DFT results

In experiments on CdS (F-43m), the highest zone-centre phonon is 246 cm⁻¹ (film, 4.1 nm, 100 K, in situ resonant Raman).
Task: estimate the r²SCAN+D3(BJ)-ATM result for CdS in R3m, #160 (remark: without LO-TO splitting).
Answer: ω_max(Γ) 299 1/cm

Task: estimate the r²SCAN+U+rVV10 result for KMgMnCl5 in C2/c, #15.
Answer: Néel transition temperature 1.6 K, T_ord (mean field) 2.4 K, paramagnetic Curie temperature θ_p -2.8 K, magnon bandwidth 0.27 meV, maximum spin-wave velocity 0.18 km s⁻¹ and minimum spin-wave velocity 0.07 km s⁻¹

Task: estimate the HSE06 result for a (010) film of MgCd4Se5 (about 9 Å thick ({110} on the underlying cubic axes)).
Answer: calculated smallest direct gap 2.547 eV

Q: What does r2SCAN give for Hf2VB6 in P6/mmm?
A: The density of states at the Fermi energy is 0.21 per eV per atom.

Q: What does PET-OMat-S (machine-learned potential) give for WPt3In2 in P4/mmm, #123?
A: The minimum optical phonon frequency ω_min at the Γ point (imaginary modes negative) is 28.55 1/cm.

Task: estimate the r2SCAN result for AgAuSn2 in P21/m, #11.
Answer: DOS at the Fermi level (SOC included) 0.39 per eV per atom

Q: What does r2SCAN give for an AgIn2(1 1 0) slab in Fm-3m, #225?
A: The electron work function is 4.22 eV.

Task: estimate the HSE06 result for CsBeAsO4 in Pna21.
Answer: calculated band gap 6.16 eV

Task: estimate the r²SCAN+rVV10 shifted to the HSE06 gap result for C6H13FO5 in P21, #4.
Answer: long-wavelength index of refraction 1.56, electronic contribution to the dielectric constant 2.43, n at 589 nm 1.57, long-wavelength refractive-index anisotropy 0.027, 589 nm birefringence 0.027 and Abbe coefficient 82

Q: What does r2SCAN give for a neutral calcium vacancy defect in Ca8Al3 in P-1, #2 (2i site at (0.27, 0.15, 0.8), Ca-rich conditions)?
A: The formation energy is 0.56 eV.

Task: estimate the r2SCAN result for Pa3Cu2Si4 in C2/m, #12.
Answer: magnetisation μ_0M 0.11 T and P(E_F) 16 %

Task: estimate the r²SCAN+U result for MoSiP3O11 in R-3c, #167.
Answer: energy above hull (E_hull) 0.0 meV per atom and density ρ 3.14 g cm⁻³